1. In(101) deposited on TlInS2(0001): r2SCAN+rVV10 d_min (film–substrate) 3.18 Å, interfacial dipole shift 0.26 eV
2. Ba2Fe4AsP3 (Amm2): r2SCAN largest sphere-integrated spin magnetic moment 2.66 Bohr magnetons, average spin splitting within 1 eV below the valence band maximum 0.028 eV, average spin splitting in the lowest 1 eV of unoccupied states 0.011 eV
3. LaGdCu2O2Te2 (P4mm): r2SCAN per-atom electron population of the occupied La(5d) states 1.4, DOS-weighted average of E − E_VBM over occupied La 5d states -4.51 eV, per-atom electron population of the occupied La(4f) states 0.2, DOS-weighted average of E − E_VBM over occupied La 4f states -3.43 eV, per-atom electron population of the occupied Gd(5d) states 1.4, DOS-weighted average of E − E_VBM over occupied Gd 5d states -4.52 eV
4. α-quartz SiO2 (P3221), O vacancy: PBE0 (0/2+) defect level above the top of the valence band 2.85 eV, (1-/0) defect level above the top of the valence band 8.15 eV
5. Sc3Ni2Si4 (C2/m): r2SCAN mean Bader atomic volume of scandium 10.9 Å^3, mean Bader atomic volume of nickel 14.6 Å^3, mean Bader atomic volume of silicon 19.3 Å^3
6. Ba2Mn2Sb2O (P63/mmc), at T = 600 K: r2SCAN+rVV10 phonon thermal conductivity (κph) 2.0 W m⁻¹ K⁻¹, isotopically pure lattice thermal conductivity 2.1 W m⁻¹ K⁻¹, lattice thermal conductivity including grain-boundary scattering (100 nm grains) 1.6 W m⁻¹ K⁻¹, lattice thermal diffusivity (D_lat) 1.4 mm²/s, heat capacity at constant volume (Cv) 1.50 MJ/(m³ K), heat-capacity-weighted anharmonic linewidth-to-frequency ratio in percent 2.8
7. orthorhombic dineodymium trisulfide: r2SCAN (remark: 4f levels left out) rate of change of the band gap with pressure -31.1 meV/GPa, theoretical volume deformation potential of the band gap aV 2.48 eV, theoretical direct-gap volume deformation potential aV 2.48 eV, bulk modulus (K) 79.6 GPa
8. gallium monoarsenide: r2SCAN shear modulus μ 47.7 GPa, Young modulus 117 GPa, Poisson's coefficient ν 0.23, density ρ 5.28 g/cm3, bulk modulus (K) 72.4 GPa, universal elastic anisotropy index 0.43; vs observed: shear modulus 46.6 GPa, Young's modulus 116 GPa, Poisson's ratio 0.244 (isotropic average of measured elastic constants), density 5.32 g/cm³ (semi-insulating), bulk modulus 75 GPa (cubic)
9. Zr2TiIr9 (P4/mmm): r2SCAN unscreened Drude ħω_p 5.62 eV, lowest bare plasma energy over all polarisations 5.22 eV, lowest plasmon frequency 13.29 eV, solar absorptance αs (opaque) 38 %, daylight transmission at 10 nm thickness 16 %, spectral extent of optical hyperbolicity 0.00 eV
10. BaAgIn (C2/m): r2SCAN shear modulus μ 12.4 GPa, Young modulus 32.6 GPa, Poisson's coefficient ν 0.31, density ρ 6.53 g/cm3, bulk modulus (K) 28.3 GPa, universal elastic anisotropy index 1.8
11. Cs3CaV2O8 (C2/m): r2SCAN abs(CQ) for V 1.03 MHz, highest pure quadrupole resonance frequency of vanadium 0.216 MHz
12. C16H16 (P21/c): HSE06 theoretical min. direct gap 3.26 eV, bandgap calculated with spin–orbit coupling (SOC) 3.26 eV
13. MnNiRuGe (F-43m): r2SCAN volume magnetization μ0M 1.13 T, electron spin polarisation at εF 90 %
14. Mg3IrPt2 (Cmmm): r2SCAN ⟨q_Bader⟩(Mg) 1.62 e, ⟨q_Bader⟩(Ir) -1.73 e, ⟨q_Bader⟩(Pt) -1.57 e
15. BiWSbO6 (C2): r2SCAN depth of the electron polaron state below the conduction band minimum 0.91 eV, electron self-trapping energy 0.18 eV
16. B3AlN3As (Pmm2): GFN1-xTB (tight binding) lowest zone-centre optic mode frequency (negative when imaginary) -36.95 cm-1
17. C6H16Cl2N12O (Cmc21): r2SCAN+rVV10 effective mass of holes in the c direction 5.2 mₑ
18. Na2CuH3 (Cmce), copper self-interstitial: HSE06 (1-/1+) defect level above the top of the valence band 2.81 eV, (1-/1+) defect level below the bottom of the conduction band 0.84 eV
19. CaAuF6 (P-1): r2SCAN Au-projected spin moment magnitude from a calculation with spin-orbit coupling 0.36 Bohr magnetons
20. NbMn (Pm-3m): r2SCAN average volume per atom 14 Å3/atom
21. TiTaNi2Al4 (Pmm2): PBEsol Debye temperature from elastic constants 378.8 K
22. a-O0.6364Zr0.1818Al0.1818, hydrogen substitutional on oxygen, mean of the individual site values, EF at the valence band top, Δμ = 0 relative to the H2 and O2 molecules: r2SCAN (remark: the same calculation in HSE06 failed its lab check; a learned potential made the glass) E_form for charge state +1 2.02 eV, E_form for charge state 0 5.65 eV, E_form for charge state -1 9.41 eV
23. CaMgSe2 (R3m): HSE06 theoretical band-gap energy 3.1 eV
24. C6H3F3 (C2/c): r2SCAN+rVV10 formation energy relative to the convex hull 338 meV/atom, E_coh per atom 5.16 eV per atom, density ρ 1.74 g/cm3